Q: What does DFT-HSE06 give for a neutral As monovacancy (site 1 of 2) in Ga$_6$NP$_3$As$_2$ (space group Pm, No. 6) (24-atom cell) (remark: doubtful)?
A: The total spin magnetic moment of the cell is 0.000 Bohr magnetons and the maximum local spin moment is 0.000 Bohr magnetons.

Q: What does DFT-r2SCAN give for Mg$_2$PdAg (space group P4/mmm, No. 123)?
A: The C$_{abs}$/V of a small sphere in water (400–700 nm) is 28 μm²/μm³ and the C$_{abs}$/V of a small sphere in water (700–1350 nm) is 1.0 μm²/μm³.

Task: estimate the AM05 result for Pb$_2$FeWO$_6$ (space group Fm$\bar{3}$m, No. 225).
Answer: V/N 13 Å3/atom

Task: estimate the r²SCAN+rVV10 result for Cs$_5$At$_2$Cl$_3$ (space group C2/m, No. 12).
Answer: hull distance 61 meV/atom, theoretical density 4.01 g cm⁻³ and DFT+SOC formation energy -1.945 eV per atom

Task: estimate the MACE-MPA-0 (machine-learned potential) result for TaIr$_2$ (space group Fd$\bar{3}$m, No. 227).
Answer: ΔH$_f$ -0.2 eV per atom

Q: What does DFT-r2SCAN give for Y$_4$PTeS$_2$ (space group P2/m, No. 10)?
A: The fraction of daylight transmitted by a 10-nm-thick film is 64 %, the width of the photon-energy range with hyperbolic dispersion is 0.35 eV and the average interband ε₂ between 800 and 2500 nm is 15.

Task: estimate the r²SCAN+rVV10 result for RbInBr$_2$ (space group Pmmn, No. 59).
Answer: theoretical bandgap 2.8 eV

Task: estimate the DFT-r2SCAN result for the 99Ru Mössbauer spectrum of YRuRh (space group Imma).
Answer: Ru isomer shift relative to Ru metal 0.15 mm/s, eQV_zz(Ru) 0.73 mm/s, zz component of the Ru electric-field-gradient tensor in its principal axis system 9.40 ×10²¹ V/m² and Ru-site field-gradient asymmetry parameter 0.45

Q: What does r²SCAN+U give for K2NiF4-type Pr$_2$NiO$_4$?
A: The theoretical density is 7.28 g cm⁻³ and the decomposition energy ΔE$_d$ (compound minus competing phases) is 22 meV/atom.

Task: estimate the DFT-r2SCAN result for EuIrAgH6 (space group F-43m) (remark: may be too low, without LO-TO splitting).
Answer: max. phonon frequency 2018 1/cm

Q: What does DFT-r2SCAN give for YZn$_2$Ga (space group P6$_3$/mmc, No. 194)?
A: The N_4d(E$_F$) of Y in states/(eV·Y atom) is 0.26, the N_3d(E$_F$) of Zn in states/(eV·Zn atom) is 0.005, the N_4s(E$_F$) of Ga in states/(eV·Ga atom) is 0.053 and the N_4p(E$_F$) of Ga in states/(eV·Ga atom) is 0.072.

Task: estimate the r²SCAN+rVV10 with HSE06 band edges result for interstitial H in BaB2Se4 (space group Cc) (remark: further charges may be stable).
Answer: (+1/-1) CTL above the VBM 1.02 eV and (+1/-1) CTL below the CBM 1.91 eV

Q: What does DFT-r2SCAN give for Mg$_2$Ga$_5$Al (space group Pbam, No. 55)?
A: The ΔH$_f$ is 0.0 eV per atom.

Task: estimate the DFT-r2SCAN result for Mg3InN (space group Pm-3m).
Answer: shear modulus 50.7 GPa, Young's modulus 125 GPa, negative ratio of transverse to axial strain 0.23, theoretical density 4.04 g cm⁻³, hydrostatic bulk modulus 76.6 GPa and universal anisotropy index A^U 0.62

Task: estimate the r²SCAN+rVV10 result for C6H4Br2S (space group P21/c).
Answer: electron DOS mass m$_{de}$ 8.4 m_e, effective density of states in the conduction band at 300 K 6.1e+20 per cm³, energy separation between the two lowest conduction bands 0.00 eV, valence-band hole effective mass 2.6 m_e, density of states effective mass of holes 5.0 m_e and VB effective density of states at 300 K 2.8e+20 per cm³

Task: estimate the DFT-r2SCAN result for Y2CoZn16 (space group R3m).
Answer: incompressibility 96 GPa

Q: What does r²SCAN+rVV10 give for rock-salt SrS?
A: The theoretical density is 3.65 g cm⁻³, the decomposition energy ΔE$_d$ (compound minus competing phases) is -387 meV/atom and the E$_{coh}$ is 5.00 eV per atom.
Measurements on SrS (Fm-3m) find a density of 3.7 g/cm³ (NaCl type) and a cohesive energy of 910 kJ/mol, or 4.72 eV per atom (heats of formation).

Task: estimate the r²SCAN with HSE06 band edges result for an As monovacancy in Na$_3$Cd$_2$AsO$_6$ (space group C2/m, No. 12).
Answer: no. of unpaired electrons for defect charge +1 2, no. of unpaired electrons for defect charge 0 1, no. of unpaired electrons for defect charge -1 0.00, no. of unpaired electrons for defect charge -2 1, no. of unpaired electrons for defect charge -3 2 and no. of unpaired electrons for defect charge -4 1

Q: What does DFT-r2SCAN give for Nb2FeAl3 (space group P63/mmc)?
A: The N_4d(E$_F$) of Nb in states/(eV·Nb atom) is 0.51, the N_3d(E$_F$) of Fe in states/(eV·Fe atom) is 0.55 and the N_3p(E$_F$) of Al in states/(eV·Al atom) is 0.10.

Q: What does r²SCAN+SOC give for n-type conduction in Ca$_4$V$_2$O$_9$ (space group P$\bar{3}$c1, No. 165) (remark: The electrons are so heavy that they may hop rather than move in bands, which the calculation assumes)?
A: The Seebeck coefficient α for a doping density of 1e+18/cm³ at 600 K is -832 uV/K, the Seebeck coefficient α for a doping density of 1e+19/cm³ at 600 K is -634 uV/K, the Seebeck coefficient α for a doping density of 1e+20/cm³ at 600 K is -435 uV/K and the Seebeck coefficient α for a doping density of 1e+21/cm³ at 600 K is -235 uV/K.

Task: estimate the DFT-PBEsol result for CaMg2CdO4 (space group Cmmm) (+3% biaxial strain in the (001) plane) (remark: doubtful: two programs disagree under PBEsol).
Answer: min. optical phonon freq. at Γ (imag. as negative) -91.17 1/cm

Q: What does r²SCAN+SOC give for AgAuTe$_4$ (space group P2/c, No. 13) (remark: The undoped crystal's own electrons and holes change the coefficient by 10 μV/K or more up to 10²⁰ per cm³ at 300 K, up to 10²⁰ at 600 K and up to 10²⁰ at 900 K, and the second set's often at heavier doping and lower temperature too. Those values, of which some even have their sign reversed, hang on the overlap, and on giving electrons and holes the same relaxation time. r2SCAN can close a real gap. HSE06 gives these bands a gap of 0.05 eV)?
A: The intrinsic σ/τ at 300 K is 6.5 ×10¹⁸ per Ω m s, the intrinsic σ/τ at 600 K is 11 ×10¹⁸ per Ω m s and the intrinsic σ/τ at 900 K is 17 ×10¹⁸ per Ω m s.

Q: What does DFT-r2SCAN give for Y$_2$AgS (space group Cmcm, No. 63)?
A: The shear modulus is 31.7 GPa, the Young's modulus is 84.4 GPa, the negative ratio of transverse to axial strain is 0.33, the theoretical density is 5.72 g cm⁻³, the hydrostatic bulk modulus is 82.4 GPa and the universal anisotropy index A^U is 1.7.

Q: What does r²SCAN+rVV10 give for CH$_5$NaO$_6$P$_2$ (space group P2$_1$/c, No. 14)?
A: The zz component of the C electric-field-gradient tensor in its principal axis system is 0.34 ×10²¹ V/m² and the C-site field-gradient asymmetry parameter is 0.22.

Task: estimate the DFT-r2SCAN result for Na2PdC2 (space group P-3m1).
Answer: max. phonon frequency 1885 1/cm, mean phonon frequency 336 1/cm, first-moment Debye temperature 644 K, largest gap in the phonon spectrum 1272 1/cm, vibrational energy at 0 K 62.4 meV/atom and specific heat at constant volume at 298 K 0.583 kJ/(kg K)

Task: estimate the DFT-r2SCAN result for ScZrTi2Bi2 (space group I4mm).
Answer: N_3d(E$_F$) of Sc in states/(eV·Sc atom) 0.49, N_4d(E$_F$) of Zr in states/(eV·Zr atom) 0.88, N_3d(E$_F$) of Ti in states/(eV·Ti atom) 0.73, N_6s(E$_F$) of Bi in states/(eV·Bi atom) 0.003 and N_6p(E$_F$) of Bi in states/(eV·Bi atom) 0.051

Task: estimate the DFT-r2SCAN result for HfTi$_3$O$_8$ (space group P$\bar{1}$, No. 2).
Answer: per-axis rms displacement of Hf atoms from equilibrium at 298 K 0.056 Å, per-axis rms displacement of Ti atoms from equilibrium at 298 K 0.065 Å and per-axis rms displacement of O atoms from equilibrium at 298 K 0.076 Å

Q: What does DFT-r2SCAN give for Sc$_2$Ti$_3$Si$_4$ (space group P2$_1$/c, No. 14)?
A: The ε$_2$ at 0.5 eV excluding the intraband (Drude) term is 75, the ε$_2$ at 0.75 eV excluding the intraband (Drude) term is 41, the ε$_2$ at 1 eV excluding the intraband (Drude) term is 25, the ε$_2$ at 1.25 eV excluding the intraband (Drude) term is 20, the ε$_2$ at 1.5 eV excluding the intraband (Drude) term is 19 and the ε$_2$ at 2 eV excluding the intraband (Drude) term is 16.

Q: What does DFT-HSE06 give for Cd$_5$Fe$_6$O$_{14}$ (space group Cmc2$_1$, No. 36)?
A: The theoretical bandgap is 2.9 eV.

Q: What does vdW-DF-cx give for Ta$_3$Ga$_2$B$_2$ (space group Immm, No. 71)?
A: The D(E) averaged from about 0.4 eV below to about 0.4 eV above E$_F$ is 0.351 states/eV per atom.

Q: What does DFT-r2SCAN give for Au$_{13}$Ga$_5$ (space group Pm, No. 6)?
A: The N(E$_F$) including spin-orbit coupling is 0.24 per eV per atom.

Task: estimate the r²SCAN+D3(BJ) result for TiS$_2$ (space group P6$_3$/mmc, No. 194).
Answer: V/N 19 Å3/atom
Measurements on TiS2 (C2/m) find a volume of 39.12 Å³/atom (diffraction).